DFT results

r2SCAN run on Sc2MgRh4In (No. 166) finished: free-carrier plasma energy without interband screening = 4.41 eV, first (lowest) plasmon energy = 12.27 eV, negative of the ratio of the real to the imaginary part of the permittivity at 633 nm = 0.39, solar absorptance at zero transmittance = 42 %, T_vis of a 10 nm film = 33 %, spectral width of the hyperbolic regime = 0.00 eV
r2SCAN run on Sr5Al2Si7 (No. 12) finished: bulk modulus B = 49 GPa
r2SCAN run on double perovskite Sr2EuRuO6 finished: vib. free energy (50 K) = 54 meV atom⁻¹, vib. free energy (100 K) = 52 meV atom⁻¹, vib. free energy (200 K) = 40 meV atom⁻¹, vib. free energy (298 K) = 19 meV atom⁻¹, vib. free energy (600 K) = -82 meV atom⁻¹, vib. free energy (1000 K) = -274 meV atom⁻¹
LDA run on CdBe4S2Se3 (No. 44), -1.5% uniaxial strain along [010] finished: strain energy = 1.594 meV atom⁻¹, tension-positive uniaxial stress = -1.908 GPa
PBEsol run on BaCaZnTe3 (No. 63) finished: E_form = -1.27 eV per atom
r2SCAN+rVV10 run on Y2Se3 (Fddd), (001) surface, ending in YSe2 over Y2Se2 finished: specific surface energy = 0.66 J/m^2
r2SCAN+U run on Ba4NiO5 (P4/nmm) finished: density ρ = 6.10 g cm⁻³, energy relative to the most stable decomposition products = 6 meV atom⁻¹
PET-OMat-S (machine-learned potential) run on In5Al2Sb7 (No. 119) finished: E_form = -0.11 eV per atom
r2SCAN+U run on NiNb2O6 (No. 150) finished: V/N = 11.0 Å3/atom; vs observed: NiNb2O6 (Pbcn): volume 11.09 Å³/atom (diffraction)
r2SCAN run on HfAsS (No. 71) finished: ħΩ_p = 1.9 eV, RMS Fermi speed = 0.41 ×10⁶ m/s, ω_log = 14 meV, coupling-weighted RMS phonon energy = 18 meV, product λ⟨ω²⟩ of electron-phonon coupling strength and mean-square phonon energy = 100 meV², energy below which phonons contribute 50% of the EPC constant λ = 13 meV
r2SCAN + spin-orbit coupling run on Zr2CrB6 (No. 191) finished: m_orb(Zr) for M ∥ c = -0.002 μB
r2SCAN+rVV10 with HSE06 band edges run on Zn3In2S6 (No. 156), S vacancy (V_S), site 1a at 0 0 0.56, in the growth that favours it most (remark: further charges may be stable; The perfect crystal gains by a distortion that a defect or a carrier set off in another calculation, so it is probably unstable at 0 K, and these numbers are for the undistorted form) finished: formation energy at the VBM for charge state +2 = 0.79 eV